Computed values

crystal, symmetry, case, experiment, functional, result
CTaTi, P3m1, keeping the TiWC lattice, -, r²SCAN+SOC, density of states within about 0.2 eV of the Fermi level 0.772 states/eV per atom; mean Fermi velocity 3.196 10⁵ m/s
La2LuO6Sc, C2/m, (11-2) slab, -, r2SCAN, surface energy 1.1 J/m²
ordered Cd0.8Zn0.2Te, R3m, "(11-20) slab, 6.8 Å thick", -, PBEsol, surface ionization energy 5.3 eV
Br6CdSn2, C2/m, -, -, "r²SCAN, of the electrons alone", birefringence 0.222; refractive index 2.291
B4MoU, Cmmm, -, -, PBE, energy of formation -0.5 eV per atom
GaSc, P4/mmm, -, GaSc (Cmcm): volume = 19.98 Å³/atom (diffraction), r2SCAN, volume 19 Å³ per atom
ZrAl3-type Pd3Tl, -, -, -, r2SCAN, density 13.15 g/cm³; energy above competing phases -30 meV/atom; cohesive energy 3.84 eV/atom; states at Fermi level 0.20 per eV per atom
CuN2Re, P63/mmc, -, -, r2SCAN, density 10.79 g/cm³; cohesive energy 5.42 eV/atom
AlVN2, P63/mmc, -, -, r2SCAN, volume 8 Å³ per atom
As2CaZn2, P-3m1, at a pressure of 2 GPa, As2CaZn2 (P-3m1) at ambient pressure: volume = 21.03 Å³/atom (diffraction), r2SCAN, volume 20 Å³ per atom
LiO3Te, R3, -, -, r2SCAN, volume 11 Å³ per atom
tetradymite-type Sb2SeTe2, -, -, -, rev-vdW-DF2, density 6.21 g/cm³; energy above competing phases -16 meV/atom; states at Fermi level 0.00 per eV per atom
Br6Li2Se, R-3, -, -, r²SCAN+rVV10, calculated band gap 2.6 eV
LiCrVF6, P-31c, -, -, PBE, largest atomic moment 2.67 μB; magnetisation 0.70 T; lead of parallel spins over the best other order 22 meV per magnetic atom
Zr2Ni2In, P4/mbm, -, -, PBEsol, density 8.23 g/cm³; states at Fermi level 0.62 per eV per atom
Ga2Mg3Ni2O8, C2/m, -, -, r²SCAN+U, largest atomic moment 1.65 μB; magnetisation 0.00 T; lead of parallel spins over the best other order -125.5 meV per magnetic atom